We ran DFT-PBEsol on MgHgZn2Te4 (Amm2) (-1% biaxial strain in the (010) plane) and found that its strain energy Es is 1.621 meV atom⁻¹ and its mean in-plane stress (negative in compression) is -0.791 GPa.

When CaB4O6F2 (#2) is calculated with DFT-r2SCAN, the energy separation ΔE to the next valence band is 0.01 eV.

When Ta2VO6 (#136) is calculated with r2SCAN+U, the modulus of elasticity in shear is 93 GPa and the E is 243 GPa.

When Rb2NpO3 (#36) is calculated with r2SCAN shifted to the HSE06 gap, the zero-frequency electronic refractive index is 1.81, the clamped-ion dielectric permittivity ε(∞) is 3.28, the 589 nm refractive index is 1.87, the birefringence in the long-wavelength limit is 0.197, the Δn(589 nm) is 0.277 and the Abbe coefficient is 14.

When the (12-32) surface of Hf2VIr3 (R-3m) is calculated with DFT-r2SCAN, the surface energy σ is 2.61 J m⁻².

We ran TASK on HfPtS4 (P-3m1) (+2% biaxial strain in the (0001) plane) and found that its calculated band-gap energy is 1.50 eV.

When Cd2(HF2)(PF6)F2 (P-1) is calculated with DFT-r2SCAN, the calculated smallest valence-to-conduction band separation at the same k-point is 4.84 eV.

We ran r2SCAN + spin-orbit coupling on Na2C6O4Br2·4H2O (#2) and found that its intrinsic electron or hole concentration at 900 K is 7.9e+16 cm⁻³.

When Ti6O11 (C2/m) is calculated with DFT-r2SCAN, the area-weighted mean surface energy from the Wulff construction is 0.80 J m⁻², the dominant facet family's share of the equilibrium crystal shape (ECS) area is 38 %, the flatness of the Wulff polyhedron is 1.1, the elongation of the equilibrium crystal shape is 1.13, the sphericity of the Wulff shape is 0.86 and the ΔEf (5 nm particle) is -3.187 eV atom⁻¹.

In experiments on C16H6N4O4 (P21), the volume is 10.83 Å³/atom (100 K, diffraction). When C16H6N4O4 (P21) is calculated with r2SCAN+D3(BJ), the V/N is 10.5 Å³ per atom.

When the 151Eu Mössbauer spectrum of CsEuVS4 (#11) is calculated with r2SCAN+rVV10, the Eu isomer shift relative to EuF3 is -9.9 mm/s, the quadrupolar coupling constant at the Eu nucleus is 10.52 mm/s, the EFG Vzz (Eu) is 8.37 ×10²¹ V/m² and the asymmetry parameter η of the Eu EFG tensor is 0.71.

We ran r2SCAN+U+rVV10 on CrXeF6 (P21/c) and found that its maximum on-site magnetic moment is 1.56 Bohr magnetons, its volume magnetization μ0M is 0.00 T and its energy change from FM to the most stable non-FM ordering is -2 meV per magnetic atom.

We ran HISS on Y3PdAg2 (#164) and found that its N(E) within ~0.4 eV of EF is 0.541 states/eV per atom.

When δ-NbN(100) on top of cubic KTaO3(110) is calculated with r2SCAN+rVV10 with HSE06 band edges (remark: this method failed a lab check: a barrier's change between two metals on one substrate), the n-type barrier height is -0.279 eV and the p-type barrier height is 3.71 eV.

We ran DFT-HSE06 on a pair made of P at the Si position and a vacant N site in β-silicon nitride (remark: P_Si–v_N can rearrange into a lower defect) and found that its binding energy of the complex ((P_Si-Va_N)^2+ from P_Si^1+ + Va_N^1+, energy cost of separating the pair) is 0.00 eV, its binding energy of the complex ((P_Si-Va_N)^0 from P_Si^1+ + Va_N^1-, energy cost of separating the pair) is 2.37 eV and its binding energy of the complex ((P_Si-Va_N)^3- from P_Si^1- + Va_N^2-, energy cost of separating the pair) is 2.78 eV.

We ran GAM on Mg2HgBN3 (#194) and found that its wavenumber of the lowest-lying optical phonon at the Brillouin zone centre (negative if imaginary) is -27.74 cm-1.

We ran HSE06 + spin-orbit coupling on holes in Cu2ZnSnTe3Se (#8) and found that its peak relaxation-time-normalized power factor at 300 K with S at least 100 μV K⁻¹ in absolute value is 3.9 ×10¹⁰ W/(m K² s), its peak relaxation-time-normalized power factor at 600 K with S at least 100 μV K⁻¹ in absolute value is 17 ×10¹⁰ W/(m K² s) and its peak relaxation-time-normalized power factor at 900 K with S at least 100 μV K⁻¹ in absolute value is 39 ×10¹⁰ W/(m K² s).

When MgMn2Rh2P4 (#11) is calculated with r2SCAN+rVV10, the crystallographic density Dx is 5.65 g/cm^3, the cohesive energy per atom is 4.41 eV atom⁻¹ and the DOS(EF) is 0.323 per eV per atom.

When MoFeB2 (#38) is calculated with r2SCAN + spin-orbit coupling, the μ_orb of Fe (spins ∥ b) is 0.047 Bohr magnetons and the mL(Fe) with spins along the a direction is 0.038 Bohr magnetons.

When lithium hexafluorotantalate (LiTaF6) (#225) is calculated with DFT-r2SCAN, the nearest-neighbour Ta–F distance is 1.90 Å and the nearest-neighbour Li–F distance is 2.01 Å.

We ran r2SCAN+rVV10 on LiTl2AsI6 (#146) and found that its energy above the convex hull is 54 meV atom⁻¹, its cohesive energy per atom is 2.41 eV atom⁻¹, its crystallographic density Dx is 5.72 g/cm^3 and its formation enthalpy with spin-orbit coupling is -0.552 eV atom⁻¹.

We ran DFT-r2SCAN on K5NaH6 (C2/m) and found that its m*h,b is 3.5 m_e, its hole mass mh at 7 degrees from [10−1] is 3.8 m_e and its hole mass mh at 7 degrees from [101] is 4.8 m_e.

When LaScRuGe2 (I-4m2) is calculated with DFT-r2SCAN, the wavelength of the reflectance dip is 440 nm and the dip reflectivity R_dip is 45 %.

When AgCu3Al6 (P3m1) is calculated with DFT-r2SCAN, the bulk modulus is 111 GPa.